Simulation summary

formula  symmetry  case  functional  remark  result  expt.
monoclinic KYCuS<sub>3</sub>  #11  -  r2SCAN+rVV10  -  lightness in the CIE L*a*b* color space 42; colour parameter a* 7; CIELAB b* -2; colour coordinate C* (CIELAB) 7  -
trigonal Sr<sub>3</sub>SeTe<sub>2</sub>  #164  -  DFT-PBEsol  -  average volume per atom 34.0 Å³ per atom  -
B1 lutetium nitride  -  -  DFT-HSE06  -  calculated lowest direct bandgap 1.58 eV; calculated band-gap energy (incl. SOC) 0.81 eV  smallest direct gap = 1.6 eV (optical interband edge), band gap = 1.55 eV (rock-salt)
orthorhombic YPdGa  #62  (100) slab, terminated by Y over Ga  DFT-r2SCAN  -  vertical relaxation of surface yttrium (negative towards the centre of the slab) -0.29 Å  -
monoclinic SrH<sub>4</sub>O<sub>2</sub>Cl<sub>2</sub>  #15  Se<sub>Cl</sub> defect, 1 in 8  DFT (LDA)  -  total magnetization of the cell 1 μB; largest atomic spin magnetic moment 0.668 μB  -
tetragonal Pd<sub>2</sub>AuAl<sub>3</sub>  #123  -  DFT-r2SCAN  -  ε<sub>2</sub>^inter(3 eV) 11; ε<sub>2</sub>^inter(5 eV) 4.9  -
NbS4I  C2/c  -  DFT-HSE06  -  calculated band-gap energy (incl. SOC) 0.00 eV  -
orthorhombic CaTi<sub>2</sub>O<sub>5</sub>  #55  Li<sub>Ca</sub> defect, in the growth that favours it most  r2SCAN with HSE06 band edges  further charges may be stable  defect formation energy at the valence band maximum (q = +1) 1.73 eV; defect formation energy at the valence band maximum (q = 0) 2.19 eV; defect formation energy at the valence band maximum (q = -1) 3.28 eV  -
LiPt2Al  I4/mmm  reaction: uptake_N2  the RPA on a reaction (on r2SCAN's orbitals)  -  energy released by reactive uptake of N<sub>2</sub> in the random-phase approximation 1.61 eV per molecule  -
tetragonal Rh<sub>2</sub>Ga<sub>3</sub>  #139  -  DFT-r2SCAN  -  ε<sub>2</sub>^inter(0.5 eV) 47; ε<sub>2</sub>^inter(0.75 eV) 34; ε<sub>2</sub>^inter(1 eV) 32; ε<sub>2</sub>^inter(1.25 eV) 26; ε<sub>2</sub>^inter(1.5 eV) 20; ε<sub>2</sub>^inter(2 eV) 13  -
rhombohedral ZnCoF<sub>6</sub>  #148  -  DFT-HSE06  -  high-frequency dielectric constant ε<sub>∞</sub> 3.07; optical index n 1.75; birefringence δ 0.032; electronic zero-frequency reflectivity R(0) 0.075; electronic polarizability α<sub>e</sub> 8.76 Å³ per formula unit  -
ZnGeAs2  Pna21  -  DFT-HSE06  -  formation energy from the elements -0.23 eV per atom  ZnGeAs2 (I-42d): formation enthalpy = -73.2 kJ/mol